Computed values

According to r2SCAN+rVV10 with HSE06 band edges, the 2D heterostructure BiOCl/PtSTe has a band offset CBM(BiOCl) − CBM(PtSTe) of -0.926 eV.

According to r2SCAN, Ga₂Mg₂Ba₃ [Pbcm] has an electronic density of states at the Fermi level N(E_F) of 0.37 per eV per atom.

At the r2SCAN level, Ca₂H₃B₅O₁₁ [C2] shows a mean atomic volume of 9.2 Å3/atom.

According to r2SCAN, NaC₆H₃O₄N₂·2H₂O [P1̄] has a net magnetization of 0.00 μB/atom.

At the r2SCAN+rVV10 level, C3H7NO2S [P212121] shows a conduction-band effective mass along c of 1.5 m_0, a b-axis electron effective mass of 3.4 m_0 and an electron effective mass along the a axis of 3.5 m_0.

At the r2SCAN+U level, LaFeO₄ [P1̄] shows an average electron effective mass of 4.30 m_0.

At the r2SCAN + spin-orbit coupling level, AgHgAsS3 [Cc] shows an undoped electrical conductivity over relaxation time along the best-conducting direction at 900 K of 0.0011 ×10¹⁸ per Ω m s, a σ_2/τ (undoped, 900 K) of 0.00082 ×10¹⁸ per Ω m s and an undoped conductivity-to-relaxation-time ratio in the third most conductive principal direction at 900 K of 0.00054 ×10¹⁸ per Ω m s.

According to r2SCAN, CaScB3O7 [P21] has a mean atomic volume of 8.8 Å3/atom.

At the r2SCAN level, In₂Au₂RhMg₅ [P4/mbm] shows a n(Rh 4d) per atom summed over filled states of 9.0, an E_F-referenced center of mass of the occupied Rh 4d partial DOS of -2.07 eV, a n(Au 5d) per atom summed over filled states of 9.8, an E_F-referenced center of mass of the occupied Au 5d partial DOS of -5.22 eV, a n(In 5s) per atom summed over filled states of 1.5 and an E_F-referenced center of mass of the occupied In 5s partial DOS of -5.17 eV.

According to r2SCAN+rVV10, C5H11N2O5P [P-1] has a mean atomic volume of 8.9 Å3/atom. As measured, it has a volume of 9.31 Å³/atom (120 K, diffraction).

At the r2SCAN level, Au₁₁PdLa [C2/m] shows a mean atomic volume of 19.1 Å3/atom.

At the r2SCAN level, ordered Hf₁.₅Ti₀.₅Rh [P4mm] (-2.25% biaxial strain in the (001) plane, other dimensions held) shows an electronic DOS in a window of about ±0.2 eV centered on the Fermi energy of 0.562 states/eV per atom, a strain energy E_s of 21.60 meV per atom and an average in-plane stress (tensile positive) of -9.153 GPa.

According to r2SCAN+rVV10, ordered Rb₀.₅Li₀.₅Sn [P1̄] has a mean atomic volume of 32.7 Å3/atom.

According to r2SCAN, a (0 1 1) slab of ZnGeAsP [I2₁2₁2₁] (terminated by a half-occupied layer of As, with Zn beneath, from the bulk band edges) has an E_vac − E_CBM of 3.52 eV.

At the r2SCAN level, PtV₇ [I4/mmm] shows a cell parameter a of 4.220 Å, a unit cell dimension c of 11.98 Å, a volumetric mass density of 8.590 g cm⁻³ and a mean NN distance of 2.553 Å.

At the r2SCAN+U level, Mn2TiO4 [P4322] (at 600 K) shows a cubic-to-harmonic force ratio in percent at classical thermal displacements of 24, a percentage contribution of four-phonon processes to the scattering of heat-carrying phonons of 11 and a percentage of κ_lat carried by phonon coherences of 25.